Calculated properties

1. USm₂Sr₃N₆ (space group C2/m): hybrid DFT (HSE06) (remark: 4f levels left out) computed energy gap 2.15 eV
2. Si₂SeS₃ (space group Cm): r²SCAN+rVV10 energy above the convex hull 13 meV atom⁻¹, cohesive energy per atom 4.27 eV/atom, mass per unit volume 2.52 g/cm³
3. Rh₂Fe (space group P-3m1): DFT (r2SCAN) unscreened free-carrier plasma energy ħω_p 5.75 eV, minimum unscreened plasma energy over polarizations 3.10 eV, first (lowest) plasmon energy 9.33 eV, localized surface plasmon resonance quality factor −ε_1/ε_2 at 633 nm 0.56, solar absorptance at zero transmittance 24 %, T_lum (film thickness 10 nm) 13 %
4. Rh₅CoMg₂B₂ (space group P4/mbm), copper dissolved at low concentration: DFT (r2SCAN) (remark: it replaces Co; with a chemical potential of -0.5 eV for the replaced atom) solution energy relative to the elemental solute -0.67 eV
5. NaTlMnCl4 (space group P21/m): r²SCAN+U+rVV10 mean atomic volume 26.9 A^3/atom
6. GaSnF4 (space group C2/m), electrons: HSE06 + spin-orbit coupling thermopower at room temperature for a doping level of 1e+18 cm⁻³ -511 uV/K, thermopower at room temperature for a doping level of 1e+19 cm⁻³ -321 uV/K, thermopower at room temperature for a doping level of 1e+20 cm⁻³ -170 uV/K, thermopower at room temperature for a doping level of 1e+21 cm⁻³ -68 uV/K
7. Fe7Ir (space group I4/mmm): DFT (r2SCAN) unscreened free-carrier plasma energy ħω_p 4.46 eV, minimum unscreened plasma energy over polarizations 4.36 eV, first (lowest) plasmon energy 15.88 eV, localized surface plasmon resonance quality factor −ε_1/ε_2 at 633 nm 0.16, solar absorptance at zero transmittance 38 %, T_lum (film thickness 10 nm) 23 %
8. RhTiSc (space group P4/nmm), Au_{Rh} defect, 1 in every 8 substituted: DFT (r2SCAN) a 3.072 angstrom, c 11.34 angstrom, mean dopant-site bond length (CN = 13) 2.913 angstrom, relative change in volume per atom 0.744 %
9. BiHf₂ (space group I4/mmm), start: HSE06: G0W0@HSE06 with spin-orbit coupling energy margin of the class assignment at the G0W0 level 0.00 eV, E_inv (G0W0, negative for inverted bands) 0.00 eV
10. Ta₂K₃As (space group Cmcm): DFT (r2SCAN) formation energy per atom -0.27 eV/atom
11. GaPtZrLi (space group F-43m), +4.5% (001) biaxial strain, out-of-plane dimension fixed: DD-PBE0 computed energy gap 1.31 eV
12. SnZnCaF₆ (space group P312): hybrid DFT (HSE06) high-frequency dielectric constant 2.54, refraction index 1.59, optical anisotropy Δn 0.004, normal-incidence reflectance below the band gap 0.052, electronic polarizability 11.1 Å³ per formula unit
13. Al₃PtLa₂ (space group P6₃/mmc): DFT (r2SCAN) ω_p 3.45 eV, root-mean-square Fermi velocity 3.89 ×10⁵ m/s, interconnect figure of merit ρλ 17.4 ×10⁻¹⁶ Ω m², minimum plasma frequency 3.07 eV, ω_p,max 4.10 eV, ρλ product along the best axis 11.9 ×10⁻¹⁶ Ω m²
14. K2ThIrO6 (space group Fm-3m): DFT (r2SCAN) computed minimum direct energy gap 0.53 eV, bandgap calculated with spin–orbit coupling (SOC) 0.17 eV
15. CdNa₂I₄ (space group Cmmm): PBEsol+D3(BJ) effective mass of electrons 0.46 m_e
16. AgAlSe₂ (silver aluminium diselenide) (space group P4₂/m), (101) face, 17.2 Å thick: LAK surface electron affinity 3.20 eV
17. K₅OBr₂Cl (space group Immm): r²SCAN+rVV10 shifted to the HSE06 gap computed energy difference ΔE (absorption onset minus band gap) 0.67 eV, threshold energy for direct absorption of 10 per micrometer 6.06 eV, absorption coefficient at 589 nm from direct transitions 0.00 per μm, limiting efficiency of a 0.5-micrometre-thick solar cell based on the direct absorption spectrum 4.1 %
18. UAc₂Rb₃S₆ (space group C2/m): r²SCAN+rVV10 shifted to the HSE06 gap refractive index in the long-wavelength limit 2.18, high-frequency dielectric constant 4.75, index of refraction at 589 nm 1.96, birefringence in the long-wavelength limit 0.181, birefringence Δn at 589 nm 0.113, threshold energy for direct absorption of 1 per micrometer 1.29 eV
19. In₂Zn₂Mg₂Ca (space group R-3m): DFT (r2SCAN) color coordinate L* 83, CIELAB a* 0.00, b* (CIELAB color) -1, chroma (C*_ab) 1
20. ZrY₂Rb₂Se₆ (space group C2/m): r²SCAN+rVV10 effective mass of electrons 0.77 m_e
21. largely disordered Mo₃La on a HfSiO₄ substrate, interfacial oxygen 2 nm⁻²: r²SCAN with HSE06 band edges (remark: a learned potential made the glass; doubtful) Schottky barrier height for holes 4.861 eV
22. Mo₃Nb₂Ti (space group Cmm2), (010) face, 11.3 Å thick: hybrid DFT (HSE06) density of states within about 0.2 eV of the Fermi energy 0.887 states/eV per atom
23. LiOH (001) (P4/nmm)/Sr₃GeO (010) (Pnma): r²SCAN+rVV10 shortest interatomic distance across the interface 1.62 angstrom, dipole-induced potential shift at the interface -1.56 eV
24. Lu₂SiO₅ (lutetium monosilicate) (space group P2₁/c): hybrid DFT (HSE06) computed minimum direct energy gap 6.67 eV, bandgap calculated with spin–orbit coupling (SOC) 6.34 eV; vs expt.: Lu2SiO5 (C2/c): optical gap 6.6 eV (8 K)
25. In₂Zr₉Hf (space group P4/mmm): DFT (r2SCAN) DOS(E_F) (with SOC) 0.85 per eV per atom
26. Cd₂MgSe₃ (space group Cc): PET-OMat-S (machine-learned potential) highest phonon frequency at q = 0 for the cell used in the calculation 272.8 cm⁻¹, formation energy referenced to the F-43m phases of CdSe and MgSe 1.016 meV atom⁻¹
27. USrRb₂S₄ (space group P2/m): r²SCAN+rVV10 mean atomic volume 29.2 A^3/atom
28. InZn₂Ir₂NiZr₃ (space group Amm2): DFT (r2SCAN) reflectivity for light of wavelength 450 nm 55 %, reflectivity for light of wavelength 550 nm 55 %, reflectivity for light of wavelength 633 nm 53 %, reflectivity for light of wavelength 650 nm 53 %
29. SrLi₂GeS₄ (space group I-42m), (100) face, 9.8 Å thick: PET-OMAD-S (machine-learned potential) specific surface energy 0.44 J m-2
30. NbCa₇Si₂N₉ (space group P2₁/m): hybrid DFT (HSE06) computed minimum direct energy gap 3.16 eV, bandgap calculated with spin–orbit coupling (SOC) 3.16 eV
31. Ga₃Ni₃RuFe₂Mn₃ (space group Imm2): DFT (PBEsol) mean atomic volume 11.7 A^3/atom
32. HgMgSeS (space group R3m): hybrid DFT (HSE06) computed energy gap 1.24 eV